Computed values

Q: What does GGA-PBE give for zinc-blende BP (space group F-43m)?
A: The incompressibility is 162 GPa.
In the lab, it shows a bulk modulus of 172 GPa.

Task: estimate the r²SCAN result for Ca3MoAs3 (space group R-3).
Answer: heat of formation -1.03 eV/atom